Task: estimate the DFT (r2SCAN) result for tetragonal scheelite BiVO4 in I41/a.
Answer: highest phonon frequency 887 cm-1, highest longitudinal phonon frequency at gamma 887 cm-1, mean phonon frequency 344 cm-1, Debye temperature of the mean phonon frequency 660 K, widest phonon gap 230 cm-1 and zero point energy 64.0 meV/atom

Q: What does r2SCAN, from the optical spectrum give for Li2AuSn in F-43m?
A: The plasma energy of the free electrons is 6.81 eV.

Task: estimate the DFT (r2SCAN) result for Mg2AuN in R3m.
Answer: volume 14.3 Å³ per atom

Task: estimate the r2SCAN with HSE06 band edges result for a F-on-S substitution (FS) in Sr2P2S6 in P21/c (site 4e at 0.09 0.2 0.94) (remark: further charges may be stable).
Answer: transition level above valence band (+1/-1) 1.97 eV and transition level below conduction band (+1/-1) 2.30 eV

Task: estimate the DFT (r2SCAN) result for HoCo3B2 in P6/mmm.
Answer: elastic constant (C11) 410 GPa, elastic constant (C12) 101 GPa, elastic constant (C13) 136 GPa, elastic constant (C33) 346 GPa and elastic constant (C44) 148 GPa

Task: estimate the DFT (r2SCAN) result for CaRh3Sn6 in Cmcm.
Answer: states at Fermi level with spin-orbit coupling 0.33 per eV per atom

Q: What does r2SCAN+rVV10 with HSE06 band edges give for a BaSrTi2O6(100) (I4mm) [perovskite (110)]/BeTe(110) (F-43m) stack?
A: The valence offset (film less substrate) is -3.50 eV and the conduction offset (film less substrate) is -2.58 eV.

Task: estimate the rVV10 result for ZrN2O6F2 in P-3m1 (remark: without LO-TO splitting).
Answer: highest zone-center phonon frequency 1067 cm⁻¹

Task: estimate the DFT (r2SCAN) result for MgPd3Pt6 in P21/m.
Answer: states at Fermi level with spin-orbit coupling 1.17 per eV per atom

Task: estimate the DFT (r2SCAN) result for BaPtSnGe2 in I4mm.
Answer: states at Fermi level with spin-orbit coupling 0.34 per eV per atom

Task: estimate the PBEsol, with HSE06's band energies result for chalcopyrite BeGeP2.
Answer: acoustic phonons' share of the holes' resistance, to the nearest 5% 20 %, momentum relaxation time of holes 100 fs, hole mobility along c, where the crystal is tetragonal, trigonal or hexagonal 380 cm²/(V s), hole mobility from full matrix elements, along the best axis 430 cm²/(V s), size of the Seebeck coefficient with 10¹⁸ holes per cm³, by that model 420 μV/K and holes' density-of-states mass on HSE06's bands 0.61 mₑ

As measured, CdTeO3 (phase not stated) has a band gap of 3.9 eV (direct).
Q: What does hybrid DFT (HSE06) give for β-cadmium tellurite?
A: The theoretical band gap is 3.83 eV.

Task: estimate the r2SCAN with independent particles and HSE06's gap, at 589 nm result for Y4Si3H4Br4F10 in P-1.
Answer: birefringence at 589 nm, if that lies below the direct gap 0.355 and refractive index at 589 nm, if that lies below the direct gap 1.87

Q: What does r2SCAN+rVV10 shifted to the HSE06 gap give for RbK2BiSe3 in P213?
A: The onset of direct absorption at 10 per μm is 3.06 eV, the direct absorption at 589 nm is 0.00 per μm and the efficiency of an ideal solar cell 0.5 μm thick by direct absorption is 4.6 %.

Q: What does DFT (r2SCAN) give for NiSi2 deposited on In2AsP(001)?
A: The interface energy is 0.986 J/m².

Task: estimate the DFT (r2SCAN) result for CrMn3N in Pmn21.
Answer: site moments (Cr) -2.46 μB and site moments (N) -0.06 μB

Q: What does DFT (r2SCAN) give for Hf6MnTe2 in P-62m?
A: The mean spins with what they induce (Mn) is 2.16 μB.

Q: What does DFT (r2SCAN) give for Ag2Nb4O11 in Cc?
A: The shear modulus is 38.4 GPa, the Young's modulus is 106 GPa, the Poisson ratio is 0.38, the density is 6.09 g/cm³, the hydrostatic bulk modulus is 139 GPa and the universal anisotropy index is 2.2.

Q: What does DFT (r2SCAN) give for Y2Pt3Ga9 in C2/c?
A: The field gradient Vzz (Y) is 0.58 ×10²¹ V/m² and the field gradient's asymmetry (Y) is 0.23.

Q: What does r2SCAN+rVV10 give for Ge3Cl5F in Cm?
A: The distance to the next valence band is 0.05 eV.

Task: estimate the DFT (r2SCAN) result for Ti2NbSi in Cmcm.
Answer: plasma frequency 3.05 eV, rms Fermi velocity 2.96 ×10⁵ m/s, resistivity times mean free path 16.6 ×10⁻¹⁶ Ω m², lowest plasma frequency 2.45 eV, highest plasma frequency 3.46 eV and resistivity times mean free path along best axis 13.1 ×10⁻¹⁶ Ω m²

Task: estimate the r2SCAN+rVV10 result for ordered Ta0.25Nb0.75Co in I4mm.
Answer: formation energy 0.11 eV per atom

Task: estimate the r2SCAN + spin-orbit coupling result for Ba2GaSbO in P21/m (remark: The undoped crystal's own electrons and holes change the coefficient by 10 μV/K or more up to 10¹⁹ per cm³ at 600 K and up to 10²⁰ at 900 K, and the second set's often at heavier doping and lower temperature too. Those values, of which some even have their sign reversed, hang on the gap, and on giving electrons and holes the same relaxation time. r2SCAN usually makes a gap too narrow. HSE06 gives these bands a gap of 0.51 eV).
Answer: undoped Seebeck coefficient with scattering by density of states (300 K) -575 μV/K, undoped Seebeck coefficient with scattering by density of states (600 K) -303 μV/K and undoped Seebeck coefficient with scattering by density of states (900 K) -209 μV/K

Task: estimate the DFT (r2SCAN) result for Li4Yb3Ge2N6 in C2/m.
Answer: permittivity at 633 nm (ε1) 3.7 and permittivity at 633 nm (ε2) 2.6

Task: estimate the r2SCAN+rVV10 result for C10H13IO5S in P-1.
Answer: quadrupole coupling size (I) 913 MHz and highest NQR line (I) 273 MHz

Q: What does DFT (r2SCAN) give for clerite (MnSb2S4)?
A: The mean electron effective mass is 0.47 electron masses.

Q: What does DFT (r2SCAN) give for LuSi on Si(001), with segregated Ir?
A: The interface energy is 0.69 J/m².

Task: estimate the HSE06 + spin-orbit coupling result for n-type carriers in In2AlAs3 in I-4m2.
Answer: Seebeck coefficient at 300 K (doping 1e+18 per cm³) -166 μV/K and Seebeck coefficient at 300 K (doping 1e+19 per cm³) -50 μV/K

Experiment gives La2Zr2O7 (Fd-3m) a formation enthalpy of -4102 kJ/mol (powder, 298 K, high-temperature oxide melt drop solution calorimetry).
Task: estimate the r2SCAN+rVV10 result for La2Zr2O7 in Fd-3m.
Answer: formation energy -3.85 eV per atom

Q: What does r2SCAN+rVV10 give for LiInTeSe in Cc?
A: The mean Bader basin volume (Li) is 3.9 Å³, the mean Bader basin volume (In) is 22.7 Å³, the mean Bader basin volume (Te) is 48.9 Å³ and the mean Bader basin volume (Se) is 40.9 Å³.

Task: estimate the DFT (LDA) result for GaAlNP in Pmn21 (remark: doubtful: it includes the strain energy of another functional's geometry).
Answer: formation energy -0.55 eV per atom

Task: estimate the r2SCAN + spin-orbit coupling result for n-type carriers in RuAl2 in I4/mmm (remark: The undoped crystal's own electrons and holes change the coefficient by 10 μV/K or more up to 10²⁰ per cm³ at 300 K, up to 10²¹ at 600 K and up to 10²¹ at 900 K, and the second set's often at heavier doping and lower temperature too. Those values, of which some even have their sign reversed, hang on the overlap, and on giving electrons and holes the same relaxation time. HSE06 gives these bands a gap of 0.45 eV).
Answer: highest power factor over relaxation time (with a coefficient of at least 100 microvolt per K, 300 K) 28 ×10¹⁰ W/(m K² s)